| formula | space group | system | experiment | theory | remark | result |
|---|---|---|---|---|---|---|
| tetragonal TiTaC2 | No. 123 | - | - | PBEsol+DMFT at 600 K with a fixed double counting | - | magnetic-ion PDOS normalized to the total DOS at the poorer DMFT gap edge (0 when the gap is absent or determined by a wide band) 0.00 %; electronic heat capacity coefficient by DMFT 2.92 mJ/(mol K²) |
| trigonal CaP2O6N2H6 | No. 147 | - | - | r2SCAN+rVV10, harmonic | - | ratio of upper to lower edge energy of the lowest-energy phonon gap with the r2SCAN meta-GGA (taken as 1 if gapless) 1.17; zero-point energy (ZPE) calculated with r2SCAN 177.4 meV/atom; harmonic vibrational entropy at 298 K from r2SCAN 202 J/(mol K) |
| Y6SnAs2Te3 | C2/m | - | - | r2SCAN+rVV10 | - | E_above_hull 16 meV/atom; atomization energy per atom 5.21 eV atom⁻¹; N(E_F) 0.34 per eV per atom; γ_bare 9.6 mJ/(mol K²); crystal density 5.92 g/cc; formation energy per atom including spin-orbit coupling -1.605 eV atom⁻¹ |
| orthorhombic La2Ni5Ir5 | No. 47 | - | - | r2SCAN | - | E_above_hull 1 meV/atom; atomization energy per atom 5.99 eV atom⁻¹; N(E_F) 0.80 per eV per atom; γ_bare 22.8 mJ/(mol K²); crystal density 13.42 g/cc; formation energy per atom including spin-orbit coupling -0.436 eV atom⁻¹ |
| rhombohedral LaEuSe2 | No. 166 | - | - | r2SCAN+rVV10 | - | E_above_hull 10 meV/atom; atomization energy per atom 5.31 eV atom⁻¹; N(E_F) 0.43 per eV per atom; γ_bare 4.04 mJ/(mol K²); crystal density 6.68 g/cc |
| orthorhombic LaZnZr2N4 | No. 63 | - | - | r2SCAN | - | E_above_hull 30 meV/atom; atomization energy per atom 5.97 eV atom⁻¹; N(E_F) 0.17 per eV per atom; γ_bare 3.12 mJ/(mol K²); crystal density 7.01 g/cc |
| hexagonal Mg3Pd2PtIn3 | No. 189 | - | - | r2SCAN | - | E_above_hull 41 meV/atom; atomization energy per atom 3.49 eV atom⁻¹; N(E_F) 0.31 per eV per atom; γ_bare 6.66 mJ/(mol K²); crystal density 8.30 g/cc; formation energy per atom including spin-orbit coupling -0.574 eV atom⁻¹ |
| In–Ge–As–S glass (6 at.% In, 23 at.% Ge, 20 at.% As and 51 at.% S) | - | - | - | r2SCAN+rVV10 | a learned potential made the glass | phonon entropy at 300 K 4.01 k_B per atom; ZPVE 37.2 meV/atom |
| TiZn3 | P63/mmc | - | - | PBEsol+DMFT | - | electronic heat capacity coefficient 6.136 mJ/(mol K²) |
| tetragonal ZrNi2Si2 | No. 139 | - | - | PBEsol+DMFT | - | electronic heat capacity coefficient 6.370 mJ/(mol K²) |
| tetragonal CrPdPt2 | No. 123 | - | - | r2SCAN | - | E_above_hull 24 meV/atom; atomization energy per atom 5.02 eV atom⁻¹; N(E_F) 1.22 per eV per atom; γ_bare 11.52 mJ/(mol K²); crystal density 15.35 g/cc; formation energy per atom including spin-orbit coupling -0.279 eV atom⁻¹ |
| orthorhombic Nb2SnB3 | No. 65 | - | - | r2SCAN, harmonic, at constant volume | - | molar heat capacity at constant volume at 298 K (harmonic, r²SCAN) 109.2 J/(mol K) |
| Zr2CuAg | Pmma | - | - | r2SCAN | - | E_above_hull 54 meV/atom; atomization energy per atom 4.63 eV atom⁻¹; N(E_F) 0.58 per eV per atom; γ_bare 5.44 mJ/(mol K²); crystal density 7.83 g/cc |
| In0.53Ge0.28Ga0.19Ox glass | - | - | - | r2SCAN+rVV10 | a learned potential made the glass | phonon entropy at 300 K 2.48 k_B per atom; ZPVE 68.2 meV/atom |
| monoclinic Co4RhPt3 | No. 12 | - | - | r2SCAN | - | E_above_hull 63 meV/atom; atomization energy per atom 5.23 eV atom⁻¹; N(E_F) 0.68 per eV per atom; γ_bare 12.88 mJ/(mol K²); crystal density 14.57 g/cc; formation energy per atom including spin-orbit coupling -0.047 eV atom⁻¹ |
| orthorhombic YMgAl4 | No. 71 | - | YMgAl4 (MgZn2 type, P63/mmc): density 3.48 g/cm³ (X-ray density, X-ray diffraction) | r2SCAN | - | E_above_hull 37 meV/atom; atomization energy per atom 3.65 eV atom⁻¹; N(E_F) 0.35 per eV per atom; γ_bare 4.92 mJ/(mol K²); crystal density 3.08 g/cc |
| rhombohedral ZrNi3 | No. 166 | - | ZrNi3 (P63/mmc): density 8.3 g/cm³ | r2SCAN | - | E_above_hull 0.0 meV/atom; atomization energy per atom 5.35 eV atom⁻¹; N(E_F) 0.29 per eV per atom; γ_bare 2.76 mJ/(mol K²); crystal density 8.66 g/cc |
| Cu3Sn alloyed with Ni at 6 of 30 Cu positions and Bi at 2 of 10 Sn positions | - | - | - | r2SCAN | it fails the test of stability | volume change on formation from the elements -11.1 %; formation energy (E_form) -0.00129 eV/atom; ΔE vs. competing phases 0.086 eV/atom |
| hexagonal TiCo6Ge6 | No. 191 | - | - | r2SCAN | - | E_above_hull 76 meV/atom; atomization energy per atom 4.48 eV atom⁻¹; N(E_F) 0.40 per eV per atom; γ_bare 12.2 mJ/(mol K²); crystal density 8.50 g/cc |
| Hf2IrN2 | I4/mmm | - | - | r2SCAN, harmonic, at constant volume | - | molar heat capacity at constant volume at 298 K (harmonic, r²SCAN) 100.5 J/(mol K) |
| zinc indium oxide glass (Zn0.8In0.2O1.1) | - | - | - | r2SCAN+rVV10 | a learned potential made the glass | phonon entropy at 300 K 2.84 k_B per atom; ZPVE 57.3 meV/atom |
| MnP-type nickel monosilicide | No. 62 | - | band gap 0 eV (metallic, no gap), Sommerfeld coefficient 1.73 mJ/(mol K²) | PBEsol+DMFT at 600 K with a fixed double counting, paramagnetic | - | paramagnetic DMFT band gap 0.0 eV; correlation-induced mass enhancement calculated with DMFT 1.13; Sommerfeld coefficient γ per formula unit from DMFT 1.2 mJ/(mol K²); largest instantaneous local magnetic moment along one axis from DMFT 0.98 μ_B; largest dynamically screened local magnetic moment along a single axis in the paramagnetic phase (DMFT) 0.02 μ_B |
| hexagonal Ti4AuAlC2 | No. 187 | - | - | r2SCAN | - | E_above_hull 30 meV/atom; atomization energy per atom 5.88 eV atom⁻¹; N(E_F) 0.57 per eV per atom; γ_bare 10.80 mJ/(mol K²); crystal density 6.59 g/cc; formation energy per atom including spin-orbit coupling -0.766 eV atom⁻¹ |
| tetragonal Zr2Pd9Cu | No. 123 | - | - | r2SCAN | - | E_above_hull 12 meV/atom; atomization energy per atom 4.95 eV atom⁻¹; N(E_F) 0.48 per eV per atom; γ_bare 13.6 mJ/(mol K²); crystal density 10.78 g/cc |
| trigonal Co2AsO6 | No. 162 | - | - | PBEsol+DMFT | - | electronic heat capacity coefficient 39.258 mJ/(mol K²) |
| tetragonal Cs2Ag2Br5 | No. 123 | - | - | r2SCAN+rVV10 | - | E_above_hull 29 meV/atom; atomization energy per atom 2.84 eV atom⁻¹; N(E_F) 0.22 per eV per atom; γ_bare 4.77 mJ/(mol K²); crystal density 4.75 g/cc |
| bcc platinum (Pt) | - | - | Pt (Fm-3m): Sommerfeld coefficient 6.8 mJ/(mol K²) (low-temperature calorimetry); Pt (cubic, Fm-3m): density 21.4 g/cm³; Pt (fcc, Fm-3m): cohesive energy 564 kJ/mol | r2SCAN | - | E_above_hull 95 meV/atom; atomization energy per atom 5.59 eV atom⁻¹; N(E_F) 0.89 per eV per atom; γ_bare 2.11 mJ/(mol K²); crystal density 20.93 g/cc; formation energy per atom including spin-orbit coupling 0.108 eV atom⁻¹ |
| monoclinic MgIrP | No. 14 | - | - | r2SCAN | - | E_above_hull 27 meV/atom; atomization energy per atom 4.76 eV atom⁻¹; N(E_F) 0.13 per eV per atom; γ_bare 0.90 mJ/(mol K²); crystal density 8.86 g/cc; formation energy per atom including spin-orbit coupling -0.669 eV atom⁻¹ |
| orthorhombic Ca2Rh3Al9 | No. 63 | - | - | r2SCAN | - | E_above_hull 9 meV/atom; atomization energy per atom 4.53 eV atom⁻¹; N(E_F) 0.35 per eV per atom; γ_bare 11.6 mJ/(mol K²); crystal density 4.45 g/cc |
| tetragonal Tm2Pd2Pb | No. 127 | - | - | r2SCAN | 4f levels left out | E_above_hull 0.0 meV/atom; N(E_F) 0.53 per eV per atom; γ_bare 6.20 mJ/(mol K²); crystal density 11.74 g/cc; formation energy per atom including spin-orbit coupling -0.923 eV atom⁻¹ |
| orthorhombic CaAg2 | No. 74 | temperature: melting, phases: both | - | ab initio molecular dynamics (r2SCAN+rVV10, at a learned potential's melting point) | - | latent heat of fusion (AIMD) 30.3 kJ/mol; relative volume change upon fusion 2.0 %; ρ_liq at the calculated T_m (AIMD) 5.82 g/cc; average atomic diffusion coefficient in the melt at the calculated melting point (AIMD) 0.8 10⁻⁵ cm²/s; electronic DOS at E_F of the melt from ab initio molecular dynamics at the calculated melting temperature 0.43 per eV and atom; volume per atom of the crystalline phase at the predicted melting temperature (DFT-MD) 23.84 Å³ per atom |
| Mn | Fm-3m | - | Mn (I-43m): Grüneisen parameter 2.42 (expansion); Mn (Solid I): standard entropy 7.65 cal/(mol K) (298 K); Mn (alpha, I-43m): heat capacity 26.2 J/(mol K) (298 K); Mn (cubic): linear thermal expansion coefficient 22 10⁻⁶/K (293 to 313 K) | r2SCAN | - | average linear CTE at 300 K 8.830 ppm/K; mean Gruneisen parameter ⟨γ⟩ (300 K) 2.146; C_p at 300 K 24.39 J/(mol K); entropy (298.15 K) 29.07 J/(mol K) |